r²SCAN+rVV10 shifted to the HSE06 gap gives FrCuPuSe3 [Cmcm, No. 63] a n(0) of 2.83, a high-frequency dielectric constant ε∞ of 8.02, a zero-frequency electronic birefringence Δn(0) of 0.808, a birefringence Δn at 589 nm of 1.052 and a threshold energy for direct absorption of 1 per micrometer of 1.29 eV.

r²SCAN+rVV10 gives FrGaP [Immm, No. 71] a P-site Vzz of -3.20 ×10²¹ V/m² and a quadrupole asymmetry parameter for phosphorus of 0.54.

DFT-r2SCAN predicts that PdSbF6 [Fm-3m] has an electronic DOS at the Fermi energy of 0.14 per eV per atom.

optB86b-vdW gives Co3Pt [I4/mmm] an average DOS within approximately ±0.2 eV of the Fermi level of 1.163 states/eV per atom, a spin polarisation near the Fermi level of -66.02 % and a largest local magnetic moment (spin contribution) of 1.714 μ_B.

DFT-HSE06 predicts that CaSnO3 [P21/c, No. 14] has a theoretical smallest valence-to-conduction band separation at the same k-point of 4.30 eV, a theoretical energy gap including spin-orbit interaction of 4.24 eV and a theoretical smallest same-k valence-to-conduction gap with SOC of 4.31 eV. As measured, CaSnO3 (Pnma) has an optical gap of 4.44 eV (at an unstated temperature).

DFT-r2SCAN gives BaPdSbO6 [P312] a net magnetization of 0.083 T and a P(EF) of -100 %.

r²SCAN+rVV10 predicts that C6H7ClCoN2O3 [P21/c] has a number of electrons in occupied 2p states per N atom of 3.3, a VBM-referenced center of mass of the occupied N 2p partial DOS of -5.51 eV, a number of electrons in occupied 1s states per H atom of 0.6, a VBM-referenced center of mass of the occupied H 1s partial DOS of -6.16 eV, a number of electrons in occupied 3p states per Cl atom of 5.6 and a VBM-referenced center of mass of the occupied Cl 3p partial DOS of -2.24 eV.

DFT-r2SCAN gives Ni3PdSi4 [P21/m, No. 11] a ħω_p of 5.0 eV, a r.m.s. band velocity at the Fermi level of 0.68 ×10⁶ m/s, a sum of the spin-up and spin-down DOS at the Fermi energy of 0.27 per eV per atom, an electron-phonon coupling strength of 0.29, a transport e-ph coupling strength (λtr) of 0.33 and a median phonon energy weighted by α_tr²F(ω)/ω of 19 meV.

HSE12 gives Bi4Sb2Se3 [P-3m1, No. 164] a theoretical lowest direct band-gap energy E_dir of 0.995 eV.

r²SCAN+rVV10 predicts that Li2Pb2NpO6 [P-3, No. 147] has a m(Np) of 1.03 μ_B and a m(O) of -0.04 μ_B.

DFT-r2SCAN predicts that LaIn2Al [P4/mmm] has a ρλ along the c-axis of 13.70 10⁻¹⁶ Ω m².

DFT-r2SCAN predicts that Te2O5 [P21, No. 4] has an incompressibility of 52 GPa.

DFT-PBEsol predicts that BaZnSi [P63/mmc, No. 194] has a volume of 26 A^3/atom. As measured, it has a volume of 26.90 Å³/atom (diffraction).

r²SCAN+rVV10 gives Ba2AgAu3Bi4 [P-4m2, No. 115] an average QTAIM charge of Ba of 1.34 e, an average QTAIM charge of Ag of -0.18 e, an average QTAIM charge of Au of -0.80 e and an average QTAIM charge of Bi of -0.03 e.

DFT (LDA) gives ScHfNi [P4/nmm, No. 129] an average DOS within approximately ±0.2 eV of the Fermi level of 0.965 states/eV per atom.

r²SCAN+D3(BJ) predicts that a substitutional In impurity at the Sn site in Zr6AuSn [Pm-3, No. 200] (1 in 4) has an average DOS within approximately ±0.4 eV of the Fermi level of 0.794 states/eV per atom.

r²SCAN+rVV10 predicts that Tl3Ce2NpSe6 [C2/m, No. 12] has a magnitude of the spin contribution to the cerium magnetic moment in the presence of SOC of 1.02 μ_B, a magnitude of the spin contribution to the neptunium magnetic moment in the presence of SOC of 3.54 μ_B and a total spin mag. moment incl. SO coupling of 5.86 μB per formula unit.

r²SCAN+rVV10 gives CaYAuTe3 [P21/m, No. 11] an electron effective mass for density of states calculations of 0.59 m0, an electron effective density of states (Nc) at 300 K of 1.1e+19 cm^-3, a spacing of the two lowest CBs of 0.26 eV, a mh of 0.34 m0, a density of states effective mass of holes of 0.63 m0 and an effective DOS Nv (T = 300 K) of 1.3e+19 cm^-3.

DFT-HSE06 gives a randomly substituted solid solution of GaSb1−xAsx (x = 0.111) [F-43m, No. 216] a theoretical energy gap including spin-orbit interaction of 0.62 eV and a theoretical band-gap bowing of 1.18 eV.

Boltzmann equation in r²SCAN+U gives CaCuV2O7 [P2/c, No. 13] a κC/(κP + κC) at T = 300 K (r2SCAN+U phonon BTE) of 53.77 % and a mean relative phonon linewidth at 300 K (BTE, r2SCAN+U) of 4.46 %.

r²SCAN+U gives ThV2O6 [C2/m, No. 12] a number of electrons in occupied 6d states per Th atom of 1.2, a VBM-referenced center of mass of the occupied Th 6d partial DOS of -4.64 eV, a number of electrons in occupied 5f states per Th atom of 0.6, a VBM-referenced center of mass of the occupied Th 5f partial DOS of -3.37 eV, a number of electrons in occupied 3d states per V atom of 2.9 and a VBM-referenced center of mass of the occupied V 3d partial DOS of -3.65 eV.

TPSS predicts that PdPtNi6B4 [Amm2] has a theoretical electronic band gap of 0.0 eV.

DFT-r2SCAN gives AgZr2F11 [Ibam, No. 72] a volume of 15 A^3/atom.

DFT-r2SCAN gives CaPd4Zn8 [I4/mmm, No. 139] an absolute value of the nuclear quadrupole coupling constant of palladium of 117 MHz and a highest ν_NQR(Pd) of 35.2 MHz.

mBEEF gives CdMg3SeTe3 [Amm2] a volume of 32 A^3/atom.

r²SCAN + SOC gives electrons in the conduction band of Bi3TaO7 [P-1, No. 2] an absolute Seebeck coefficient S(T = 300 K) at doping level N = 1e+18 cm⁻³ of -692 μV K⁻¹, an absolute Seebeck coefficient S(T = 300 K) at doping level N = 1e+19 cm⁻³ of -494 μV K⁻¹, an absolute Seebeck coefficient S(T = 300 K) at doping level N = 1e+20 cm⁻³ of -297 μV K⁻¹ and an absolute Seebeck coefficient S(T = 300 K) at doping level N = 1e+21 cm⁻³ of -106 μV K⁻¹.

DFT-r2SCAN predicts that AcPdTeO6 [P-31c, No. 163] has a theoretical smallest valence-to-conduction band separation at the same k-point of 0.74 eV and a theoretical energy gap including spin-orbit interaction of 0.74 eV.

B3PW91 gives In2GaAlP4 [P3m1, No. 156] a theoretical lowest direct band-gap energy E_dir of 1.958 eV.

DFT-r2SCAN gives Pd4AgZn5 [P4/mmm, No. 123] a number of electrons in occupied 4d states per Pd atom of 9.6, a normalized first moment of the occupied Pd 4d projected density of states about EF of -3.40 eV, a number of electrons in occupied 4d states per Ag atom of 9.9, a normalized first moment of the occupied Ag 4d projected density of states about EF of -5.42 eV, a number of electrons in occupied 3d states per Zn atom of 10 and a normalized first moment of the occupied Zn 3d projected density of states about EF of -7.61 eV.

r²SCAN+rVV10 gives AgCdGaTe3 [I-42d, No. 122] a volume of 32 A^3/atom.

r²SCAN shifted to the HSE06 gap gives Na2Ba4W2O11 [Amm2] a RI at 589 nm (along a) of 2.04, a refractive index nb at 589 nm of 1.99 and a refractive index n in the crystallographic c direction at λ = 589 nm of 1.98.

r²SCAN+rVV10 gives Y6CTe5 [C2/m, No. 12] a minimum yttrium–carbon bond distance d_min of 2.53 Å and a minimum yttrium–tellurium bond distance d_min of 3.04 Å.